Calculated properties

Sc2MgGeO5 [P3m1]
functional: r2SCAN+rVV10
volume: 12.0 A^3/atom

Pt₂CuHg₂ [I4/mmm, tetragonal]
functional: r2SCAN meta-GGA
volume: 17.0 A^3/atom

MoAs (molybdenum monoarsenide) [P-6m2, hexagonal]
functional: optB86b-vdW
volume: 16.2 A^3/atom

NpCl4 [I41/amd]
functional: r2SCAN+rVV10
volume: 25.6 A^3/atom
experimental value: volume 25.38 Å³/atom (diffraction)

Al5P3As2 [R3m]
functional: PET-OMat-S (machine-learned potential)
volume: 21.9 A^3/atom

Ce₃CuSiS₇ [P6₃, hexagonal]
functional: r2SCAN meta-GGA
volume: 22.1 A^3/atom

In5Al2Sb7 [R3m]
functional: r2SCAN meta-GGA
volume: 33.5 A^3/atom

Ir₂Ni [Immm, orthorhombic]
functional: MACE-MPA-0 (machine-learned potential)
volume: 13.4 A^3/atom

VRhSb [F-43m, cubic], under an applied pressure of 2.5 GPa
functional: DFT-LDA
volume: 17.3 A^3/atom

SrGeBr₆ [Fm-3m, cubic]
functional: DFT (PBEsol)
volume: 40.9 A^3/atom

CaSn₀.₁₂₅V₀.₈₇₅O₃ [Pnma, orthorhombic], random-alloy phase
functional: r2SCAN+U
volume: 11.0 A^3/atom

CaSc2O [P63/mmc], no spin
functional: r2SCAN meta-GGA
volume: 20.1 A^3/atom